Computed values

crystal; symmetry; system; observed; functional; result
CaGe; Cmcm; keeping the CaSi lattice; -; PBEsol; "electronic DOS in a window of about ±0.2 eV centered on the Fermi energy 0.441 states/eV per atom; mean magnitude of the group velocity on the Fermi surface 4.141 10⁵ m/s"
EuRhSi; I41md; -; -; r²SCAN; net magnetization 0.00 μB per atom
CaSiAs2; I-42d; -; -; r²SCAN; "density 3.75 g/cm^3; cohesive energy (E_coh) 3.82 eV per atom"
CoPt3O6; Cmmm; -; -; r²SCAN; volume per atom 11.1 Å3/atom
NaTaWB6; R3m; -; -; r²SCAN; heat of formation -0.39 eV per atom
zinc-blende cadmium selenide; -; -; CdSe (wurtzite, P63mc): bulk modulus = 53.7 GPa; PBEsol; bulk elastic modulus 52 GPa
Al-doped 4H-SiC (N_Al = 10^20.7 cm⁻³, T_growth = 1900 °C, anion share = 0.8); -; -; -; VASP (PBEsol); "log₁₀(p/cm⁻³) 20.70; thermal ionisation energy of the acceptor 0.160 eV; compensating charge density (log10 of the value in cm⁻³) 17.93; supersaturation expressed as a chemical potential difference 0.264 eV"
chalcopyrite silver gallium telluride; -; -; -; PBEsol; "shear modulus (VRH average) 18.12 GPa; isotropic Young's modulus in the Voigt–Reuss–Hill (VRH) scheme 48.41 GPa; single-crystal elastic constant C11 65.70 GPa; single-crystal elastic constant C12 41.67 GPa; single-crystal elastic constant C13 41.48 GPa; single-crystal elastic constant C33 61.97 GPa"
Sb2O2ICl; C2/m; -; -; r2SCAN with independent particles and HSE06's gap; absorption coefficient at 350 nm 6.47 per μm
Cd7Te6Br2; P-4m2; -; -; HSE06; calculated lowest direct bandgap 1.64 eV
NaSi2BO6; P1; -; -; DD-r2SCANH; calculated Eg 9.76 eV
tetragonal lanthanum dicarbide; I4/mmm; -; volume = 16.95 Å³/atom (diffraction); r2SCAN+rVV10; volume per atom 16.9 Å3/atom
NbSiC2; P-4m2; -; -; PBEsol; minimum optical phonon frequency ω_min at the Γ point (imaginary modes negative) 190.4 1/cm
aluminum orthovanadate (AlVO4); I41/a; -; -; r²SCAN; volume per atom 11.9 Å3/atom
Al3BPN3; P3m1; -; -; r²SCAN; "density 3.13 g/cm^3; formation energy ΔEcp relative to the most competing phases 104 meV per atom; cohesive energy (E_coh) 5.58 eV per atom"
rhombohedral cesium lead trifluoride; -; -; -; G₀W₀@r2SCAN (with r2SCAN's spin-orbit coupling added); "calculated Eg^dir (G0W0+SOC) 5.31 eV; calculated energy difference between the lowest direct and fundamental quasiparticle gaps (G₀W₀ including spin–orbit coupling) 0.00 eV"
BaCuGa; P-6m2; -; -; r²SCAN; calculated Eg 0.00 eV
Cu2MgNi2O5; C2/m; -; -; r²SCAN; "density 6.08 g/cm^3; cohesive energy (E_coh) 4.63 eV per atom"
KLaMg2Pb2; P4/nmm; -; -; r²SCAN; heat of formation -0.49 eV per atom
YAuO2; R-3m; -; -; G₀W₀@r2SCAN (with r2SCAN's spin-orbit coupling added); "calculated Eg^dir (G0W0+SOC) 3.89 eV; calculated energy difference between the lowest direct and fundamental quasiparticle gaps (G₀W₀ including spin–orbit coupling) 0.00 eV"
scandium diboride (ScB2); P6/mmm; keeping the YB2 lattice; -; PBEsol; "single-crystal elastic constant C13 -5.60 GPa; single-crystal elastic constant C33 210.2 GPa; single-crystal elastic constant C44 102.2 GPa; νH 0.028; speed of sound (longitudinal, polycrystalline) 9.139 km/s; aggregate shear-wave velocity VS 6.369 km/s"
TaNbN2Cl2; P21/m; -; -; r2SCAN+rVV10; net magnetization 0.00 μB per atom
BeHgS2; R3m; -; -; LAK; heat of formation -0.47 eV per atom
K; Fm-3m; -; K (Im-3m): electron–phonon coupling constant = 0.11 (point-contact (transport-like) lambda, free-electron model, point-contact spectroscopy); r²SCAN; "total EPC strength λ 0.092; electron mean free path (EMFP) at 300 K 71.08 nm"